DFT results

r2SCAN meta-GGA predicts that Mg14ZnGa [Amm2] has a worst-axis resistivity scaling figure of merit ρ_0 × λ of 14.3 ×10⁻¹⁶ Ω m². r2SCAN+rVV10 predicts that amorphous germanium-arsenic-tellurium (20 at.% Ge, 40 at.% As and 40 at.% Te) (remark: a learned potential made the glass) has a mass density (ρ) of 5.182 g/cm^3, an elastic modulus of 23.503 GPa, a mean coordination number ⟨r⟩ of 2.810, a bond length (mean) of 2.580 Å and a ΔE_form of 0.082 eV per atom. r2SCAN meta-GGA predicts that Sc6Rh2Au [Immm] has an interband part of Im ε(ω) at a photon energy of 3 eV of 11 and an interband part of Im ε(ω) at a photon energy of 5 eV of 7.6. r2SCAN+U gives La3FeO6 [Cmc2_1] (at 300 K) a lattice thermal conductivity κ_L of 3.1 W m⁻¹ K⁻¹, a k_L (no isotope scattering) of 3.1 W m⁻¹ K⁻¹, a polycrystalline lattice thermal conductivity (100 nm grain size) of 2.2 W m⁻¹ K⁻¹, a lattice thermal diffusivity of 1.4 mm²/s, a constant-volume volumetric heat capacity ρc_v of 2.18 MJ/(m³ K) and a mode-heat-capacity-weighted average anharmonic linewidth as a percentage of frequency of 2.6. r2SCAN+U predicts that Na2FeAlMo2O10 [P3m1] has a calculated density of 3.81 g/cm^3 and an energy relative to competing phases of 78 meV atom⁻¹. r2SCAN meta-GGA gives CaLa2S2F4 [I4/mmm] an enthalpy of formation of -3.72 eV per atom. r2SCAN meta-GGA predicts that Hf5ZnSn3 [P6_3/mcm] has an interband part of Im ε(ω) at a photon energy of 3 eV of 15 and an interband part of Im ε(ω) at a photon energy of 5 eV of 11. r2SCAN+rVV10 with HSE06 band edges predicts that NbIr3(110) on a Cu2GeSe3(010) substrate (remark: this method failed a lab check: a barrier's change between two metals on one substrate) has an n-type Schottky barrier height of -0.0225 eV and a p-type Schottky barrier height of 0.506 eV. r2SCAN meta-GGA predicts that Cu10Mn2Sb4S13 [I-42m] has an E_hull of 47 meV atom⁻¹, a cohesive energy per atom of 3.62 eV per atom, a calculated density of 4.88 g/cm^3 and a formation energy per atom including spin-orbit coupling of -0.379 eV per atom. r2SCAN meta-GGA gives TaNbMnFe [F-43m] a net magnetic moment μ of 0.00 μB per atom. GW (G0W0@r2SCAN) gives Bi4O7 [P-1] a calculated band gap of 2.39 eV. When it is measured, the band gap is 1.82 eV (powder, UV-vis diffuse reflectance). r2SCAN+rVV10 with HSE06 band edges predicts that LaCuO2(01-12) on an YCuO2(11-20) substrate has a VBO (LaCuO2 relative to YCuO2) of -0.311 eV and a CBO (LaCuO2 relative to YCuO2) of -0.423 eV. r2SCAN+rVV10 with HSE06 band edges predicts that the point defect Co(Sn) in stannite Cu2HgSnTe4 (in the growth that favours it most) has a charge-state -1 formation energy (E_F at the VB maximum) of 1.22 eV and a charge-state -2 formation energy (E_F at the VB maximum) of 1.57 eV. DFT (PBEsol) predicts that Fe2InSi [P4/mmm] has a lowest ω_opt(Γ) (< 0 if imaginary) of 125.0 cm-1. DFT (PBEsol) predicts that GaAl2N3 [I4/mmm] has an atomic volume of 8.7 A^3/atom. r2SCAN meta-GGA predicts that Li2Pd4HgGe [R-3m] has a nearest-neighbour Pd–Ge distance of 2.46 Å, a nearest-neighbour Li–Pd distance of 2.57 Å and a nearest-neighbour Pd–Hg distance of 2.75 Å.